DFT results

Task: estimate the r²SCAN+rVV10 shifted to the HSE06 gap result for CuScSnTe₃ (space group Pnma).
Answer: refractive index at long wavelengths 3.97, electronic permittivity 15.7, refractive index at 589 nm 5.88, birefringence at long wavelengths 0.112, birefringence at 589 nm 0.725 and onset of direct absorption at 1 per μm 1.60 eV

Q: What does DFT-r2SCAN give for ScRuPdAl (space group Pmmm)?
A: The nearest neighbours (Pd–Al) is 2.69 Å and the nearest neighbours (Sc–Ru) is 2.69 Å.

Task: estimate the r²SCAN+rVV10 shifted to the HSE06 gap result for BaCuSiTe₃ (space group Pc).
Answer: refractive index at 589 nm (at 50° from c) 3.10, refractive index at 589 nm (along b) 3.13 and refractive index at 589 nm (at 18° from a) 3.53

Q: What does DFT-r2SCAN give for Ti₄Ta₄Mo₃ (space group C2/m)?
A: The unscreened plasma energy of free electrons is 3.48 eV, the least unscreened plasma energy over polarisations is 2.58 eV, the lowest plasmon is 10.05 eV, the plasmonic quality −ε1/ε2 at 633 nm is 0.08, the sunlight absorbed by an opaque piece is 37 % and the daylight through a 10 nm film is 20 %.

Q: What does DFT-r2SCAN give for Ho2Be2SiO7 (space group P-421m)?
A: The strongest Raman line is 929 cm-1, the strongest Raman line percent of area is 16 and the mean electronic permittivity is 3.39.

Experimentally, SrPbO3 (Pnma) has a = 5.954 Å (powder, diffraction, on the paper's own axes).
Q: What does HSEsol give for orthorhombic strontium metaplumbate?
A: The lattice constant a is 5.930 Å, the lattice constant b is 8.244 Å and the lattice constant c is 5.799 Å.

Q: What does DFT-r2SCAN give for CaGaSbO₅ (space group C2/c) (remark: has imaginary modes)?
A: The most imaginary phonon frequency is -16 cm-1 and the highest phonon frequency is 835 cm-1.

Task: estimate the r²SCAN+D4 result for SrCaHgP₂ (space group Cmc2₁).
Answer: hole mass (harmonic mean over directions) 0.251 m_e

Task: estimate the r²SCAN+SOC result for BaLaAuS₃ (space group Cmcm).
Answer: valence spin splitting 0.00 meV, valence spin splitting coefficient α 0.00 eV Å, conduction spin splitting 0.00 meV and conduction spin splitting coefficient α 0.00 eV Å

Q: What does DFT-r2SCAN give for Nb2CSe (space group P63/mmc)?
A: The interband ε2 (3 eV) is 9.5 and the interband ε2 (5 eV) is 12.

Q: What does r²SCAN+rVV10 with HSE06 band edges give for MgMoN₂(101̄2) [P6₃/mmc] on BaTiO₃(100) [P4mm]?
A: The valence offset (film less substrate) is 3.04 eV and the conduction offset (film less substrate) is 1.03 eV.

Q: What does r²SCAN with HSE06 band edges give for the a-Al₂O₃/crystalline Cu₃Mo interface, interfacial oxygen 2 nm⁻² (remark: a learned potential made the glass; doubtful)?
A: The hole barrier is 3.77 eV.

Task: estimate the HISS result for cadmium monoxide (CdO) (space group Fm3̄m) (+0.8% (001) biaxial strain).
Answer: lowest optical phonon at the zone centre (negative if imaginary) 234.8 cm⁻¹

Q: What does r²SCAN+U give for Sr₂La₆Cu₇FeO₂₀ (space group Pm)?
A: The energy above hull is 5 meV/atom and the density is 6.73 g/cm³.

Q: What does DFT-r2SCAN give for CaInAlF₆ (space group P312)?
A: The powder d is 0.55 pm/V, the largest d with pump and harmonic polarised alike is 0.80 pm/V and the Miller ratio is 0.246 pm/V.

Q: What does r²SCAN+rVV10 with HSE06 band edges give for ZnSb(010) [Pbca] on RbTbS₂(101̄4) [R3̄m] (remark: 4f levels left out)?
A: The valence offset (film less substrate) is 1.90 eV.

Task: estimate the r²SCAN+U result for SrFe2O4 (space group P21/m) (at 600 K).
Answer: frequency below which heat is carried (50%) 66 cm-1 and frequency below which heat is carried (90%) 216 cm-1

Task: estimate the DFT-r2SCAN result for HfPdAg (space group I4mm) (-1% uniaxial deformation along [110]).
Answer: volume 17.4 Å³ per atom

Q: What does r²SCAN+rVV10 with HSE06 band edges give for Ti on the Ge site in rhombohedral germanium(II) telluride?
A: The transition level above valence band (+2/+1) is 0.06 eV, the transition level below conduction band (+2/+1) is 0.66 eV, the transition level above valence band (+1/0) is 0.31 eV and the transition level below conduction band (+1/0) is 0.41 eV.

Task: estimate the PET-OMat-S (machine-learned potential) result for MoMnGaC (space group P3̄m1).
Answer: shear modulus (Hill average) 86.80 GPa, Young's modulus (Hill average) 224.5 GPa, elastic constant C11 279.0 GPa, elastic constant C12 100.6 GPa, elastic constant C13 150.8 GPa and elastic constant C33 273.7 GPa

Q: What does DFT-r2SCAN give for Sc₄SbS₂ (space group Cmcm)?
A: The volume is 20.4 Å³ per atom.

Task: estimate the DFT-r2SCAN result for Ba₂Zn₄In₃Al (space group P4̄m2).
Answer: volume 24.8 Å³ per atom

Q: What does r²SCAN+U give for CaLaFeSbO₆ (space group P2₁)?
A: The theoretical band gap is 2.21 eV.

Q: What does r²SCAN+U give for Li₂CoO₃ (space group Fddd)?
A: The bulk modulus is 133 GPa.